Simulation summary

1. MnBi3O7 [Pm]: DFT-HSE06 calculated direct gap Eg^dir 1.23 eV, calculated electronic band gap Eg with SOC included 1.23 eV
2. ZnBa3O4 [R-3c]: DFT-HSE06 calculated direct gap Eg^dir 3.50 eV, calculated electronic band gap Eg with SOC included 3.46 eV
3. TlBr2 [I41/a]: DFT-HSE06 calculated direct gap Eg^dir 2.52 eV, calculated electronic band gap Eg with SOC included 2.37 eV, calculated minimum direct band gap with spin-orbit coupling 2.49 eV
4. PaLiRbCl6 [P-31c]: DFT-HSE06 calculated direct gap Eg^dir 3.46 eV
5. AlGeO3 [P-31m]: DFT-HSE06 calculated direct gap Eg^dir 5.04 eV, calculated electronic band gap Eg with SOC included 5.04 eV
6. C16H18BrNO4 [P21]: DFT-HSE06 calculated direct gap Eg^dir 3.34 eV, calculated electronic band gap Eg with SOC included 3.33 eV
7. cubic perovskite strontium germanate: DFT-HSE06 calculated direct gap Eg^dir 2.81 eV; vs measured: smallest direct gap = 3.5 eV (cubic perovskite)
8. YAuO2 [P63/mmc]: DFT-HSE06 calculated direct gap Eg^dir 3.65 eV, calculated electronic band gap Eg with SOC included 3.36 eV, calculated minimum direct band gap with spin-orbit coupling 3.36 eV
9. LBO (lithium triborate): revPBE+D3 calculated direct gap Eg^dir 6.66 eV; vs measured: band gap = 7.75 eV (298 K, direct)
10. Mg2Si [Fm-3m], on the r2SCAN structure: HSE06 with spin-orbit coupling calculated direct gap Eg^dir 2.53 eV; vs measured: smallest direct gap = 2.17 eV (roughly, at 77 K, by reflectivity)
11. chromium(II) chloride [Pnnm]: DFT-r2SCAN calculated direct gap Eg^dir 1.51 eV
12. Zr2CrTl2S6 [C2/m]: DFT-HSE06 calculated direct gap Eg^dir 0.92 eV, calculated electronic band gap Eg with SOC included 0.91 eV
13. SnHg2Rb2Te4 [C2/m]: DFT-HSE06 calculated direct gap Eg^dir 1.21 eV, calculated electronic band gap Eg with SOC included 0.73 eV, calculated minimum direct band gap with spin-orbit coupling 1.16 eV
14. Zn4O3S [I-42m]: DFT-HSE06 calculated direct gap Eg^dir 2.37 eV
15. cobalt triantimonide [Im-3], at the r²SCAN equilibrium geometry: DFT-HSE06 calculated direct gap Eg^dir 0.79 eV; vs measured: band gap = 0.2 eV (skutterudite, approximate)
16. K4PdP2O8 [C2/m]: DFT-HSE06 calculated direct gap Eg^dir 4.19 eV, calculated electronic band gap Eg with SOC included 4.15 eV, theoretical density 2.93 g/cm^3, E_hull (compound itself excluded from the hull) -12 meV per atom
17. Na6Cl5F [C2/m]: DFT-HSE06 calculated direct gap Eg^dir 6.34 eV, calculated electronic band gap Eg with SOC included 6.31 eV
18. VNb7O20 [Immm]: DFT-HSE06 calculated direct gap Eg^dir 3.36 eV
19. CuHoCaS3 [Cmcm]: DFT-r2SCAN (remark: 4f levels left out) calculated direct gap Eg^dir 1.70 eV
20. strontium pyroantimonate [Fd-3m]: DFT-HSE06 calculated direct gap Eg^dir 0.07 eV
21. KFeBP2O8(OH) [P21/c]: DFT-HSE06 calculated direct gap Eg^dir 4.19 eV
22. disilicon dinitride oxide [Cmc21]: DFT-HSE06 calculated direct gap Eg^dir 6.68 eV
23. InAgSeS [Cc]: DFT-HSE06 calculated direct gap Eg^dir 1.22 eV, calculated electronic band gap Eg with SOC included 1.20 eV
24. C14H12CdN4OS2 [C2/c]: DFT-HSE06 calculated direct gap Eg^dir 4.08 eV, calculated electronic band gap Eg with SOC included 4.08 eV